First-principles data

ZrPtGa in P63/mmc, +1.5% uniaxial strain along [11-20] | rev-vdW-DF2 | lowest ω_opt(Γ) (< 0 if imaginary): 51.93 cm^-1
Mg₅Al₇O₁₆ in P2/m, (001) surface, top layer O, then Al₂O | r2SCAN meta-GGA | vacuum work function: 7.29 eV
HfZrCSe in P6̄m2 | r2SCAN meta-GGA | bare plasma frequency ω_pl: 3.00 eV | Fermi velocity v_F (rms): 5.85 ×10⁵ m/s | figure of merit ρ_0λ: 35.1 ×10⁻¹⁶ Ω m² | lowest free-carrier plasma energy: 2.36 eV | largest principal plasma frequency: 3.27 eV | product of bulk resistivity and mean free path (ρ_0λ) along the optimal axis: 29.1 ×10⁻¹⁶ Ω m²
Rb3Pb2PuS6 in C2/m | r2SCAN+rVV10 | electron effective mass along b: 48 m₀
Nb₂Mo₄Si₅ in Ibam | r2SCAN meta-GGA | real part ε_1 of the complex permittivity for 633 nm light: 4.5 | optical dielectric constant (imaginary part, 633 nm): 22
Hf5Mn4Cu in P4/mmm | HSE06 hybrid DFT (remark: doubtful: the run may have ended in a false, metastable or unconverged electronic or spin state) | formation energy from the elements: 0.21 eV/atom
Ni₃RhSe₄ in P4̄3m | r2SCAN meta-GGA | Bader partial charge averaged over Ni sites: 0.39 e | Bader partial charge averaged over Rh sites: 0.04 e | Bader partial charge averaged over Se sites: -0.30 e
Sr3YCr2O8 in P1 | r2SCAN+U | calculated E_g (direct): 0.63 eV
Ba8Sb5Cl in I-4 | r2SCAN+rVV10 shifted to the HSE06 gap | calculated onset energy in excess of the band gap E_g: 0.09 eV | direct absorption onset at α = 10 μm⁻¹: 1.99 eV | direct contribution to the absorption coefficient at 589 nm: 26 per μm | ideal PCE at 0.5 μm absorber thickness (direct transitions only): 30.0 %
MgYCuAsP in P3m1, 2/2 superlattice | r2SCAN meta-GGA | bulk elastic modulus: 81 GPa
Mo₂Al₃ in I4/mmm, biaxially strained by +2.4% in the (001) plane | PBEsol+DMFT | highest long-lived on-site d-electron moment in the paramagnetic (PM) phase: 0.105 Bohr magnetons | instantaneous d-shell moment (maximum over sites): 1.742 Bohr magnetons | quasiparticle mass enhancement factor m*/m_b: 1.096
arsenopyrite-type FeAsSe, calculated at 300 K | r2SCAN meta-GGA | cubic anharmonic force as a percentage of the harmonic force at classical thermal displacements: 12 | four-phonon percentage of the total scattering rate of heat-carrying phonons: 3 | wave-like tunneling share of κ_L in percent: 1
KBaAs in F4̄3m, in the unit cell of KBaSb | DFT (PBEsol) (remark: doubtful) | harmonic mean of the directional hole effective masses: 1.305 m₀
Sr2Ag2PBi in P3m1 | OFR2 | calculated E_g: 0.00 eV
LiSbPo2 in C2/c | r2SCAN+rVV10 | atomic volume: 30.8 A^3/atom
NaLuAs₂O₇ in C2 | r2SCAN meta-GGA | electron band mass: 0.49 m₀
K₉BiP₄S₁₆ in P2₁2₁2 | r2SCAN+rVV10 | atomic volume: 25.8 A^3/atom [observed: volume = 26.44 Å³/atom (273 K, diffraction)]
NdSmGeI₂ in P3m1 | HSE06 hybrid DFT (remark: 4f levels left out) | calculated E_g (direct): 0.72 eV
Li₂TiPdAg₁₀B₄ in P3m1 | r2SCAN meta-GGA | atomic volume: 14.3 A^3/atom
NbFePd₁₄ in P4/mmm | r2SCAN meta-GGA | bare plasma frequency ω_pl: 3.90 eV | Fermi velocity v_F (rms): 3.12 ×10⁵ m/s | figure of merit ρ_0λ: 12.8 ×10⁻¹⁶ Ω m² | lowest free-carrier plasma energy: 3.47 eV | largest principal plasma frequency: 4.09 eV | product of bulk resistivity and mean free path (ρ_0λ) along the optimal axis: 12.1 ×10⁻¹⁶ Ω m²
C₄H₁₄CaN₂O₇ in P1̄ | r2SCAN+rVV10 shifted to the HSE06 gap | RI at 589 nm (48° from the c axis): 1.49 | refractive index at 589 nm in a direction 27° from the a axis: 1.57 | index of refraction at 46° to the b-axis for a wavelength of 589 nm: 1.59
InAl3N3P in Pm | r2SCAN meta-GGA | atomic volume: 13.7 A^3/atom
BaYAgTe₂Se in C2/m | r2SCAN+rVV10 | G: 23.6 GPa | E-modulus: 59.6 GPa | Poisson's ratio: 0.26 | density ρ: 6.06 g/cm³ | bulk modulus of elasticity: 41.4 GPa | universal anisotropy index A^U: 0.43
Na₃InV₂O₈ in C2/m | r2SCAN meta-GGA | electron band mass: 3.70 m₀